Simulation summary

- Cs2Sc2ZrS6 (space group C2/m): HSE06 calculated band gap 2.47 eV
- C12H8CdN10S2 (space group Aea2): r²SCAN+rVV10 calculated band gap 2.43 eV
- cubic F3MnRb: B3LYP calculated band gap 5.55 eV
- Br2GaPd5 (space group I4/mmm): r²SCAN calculated band gap 0.00 eV
- CsSbTeO6 (space group P312): r²SCAN calculated band gap 3.46 eV
- AsTeY2 (space group R3m), on the lattice of Sc2AsTe: HSE06 calculated band gap 0.00 eV
- CInZr2 (space group R3m): HSEsol calculated band gap 0.00 eV
- Nb2PbS6 (space group P-31m), on the lattice of PbRu2S6: r²SCAN calculated band gap 0.00 eV
- Ba4SrPd2 (space group Ima2): r²SCAN calculated band gap 0.00 eV
- Au3Cu2Zr3 (space group P-62m): HSE06 calculated band gap 0.00 eV
- PdSc2Si3 (space group Fmmm): r²SCAN calculated band gap 0.00 eV
- AuCdCuGeTe4 (space group I-4), on the lattice of CuAuCdSiTe4: LDA calculated band gap 0.00 eV
- Te2V (space group R3m): r²SCAN+D3(BJ)-ATM calculated band gap 0.00 eV
- Ca2InNPt (space group P4/mmm): HSE06 calculated band gap 0.00 eV
- MoS2Se6Ti2W (space group Pmm2), +2% biaxial strain in the (010) plane, other dimensions held: HISS+SOC calculated band gap 0.00 eV
- Cl4MgRb2 (space group I4/mmm): HSE12 calculated band gap 6.66 eV
- AsNaS2 (space group C2/c): HSE06 calculated band gap 2.11 eV [measured: AsNaS2 (P21/c): band gap = 2.23 eV]
- AlCu3GaHf2Ni (space group P3m1), +2.25% biaxial strain in the (0001) plane: PBEsol calculated band gap 0.00 eV
- BiLiYb (space group Pnma): HSE06 calculated band gap 0.40 eV
- WRh4Ir2 (space group C2/m): r²SCAN calculated band gap 0.00 eV
- MgNb2Ni3 (space group P4/mmm), on the lattice of MgNb2Ir3: r²SCAN calculated band gap 0.00 eV
- Cl6LiPuSr (space group P-31c): r²SCAN+rVV10 calculated band gap 1.13 eV
- kesterite-type Cu2GeSe4Zn: HSE06 calculated band gap 1.19 eV [measured: band gap = 1.38 eV (powder, diffuse reflectance)]
- C5H10CdN4O4S2 (space group P212121): r²SCAN+D3(BJ) calculated band gap 4.34 eV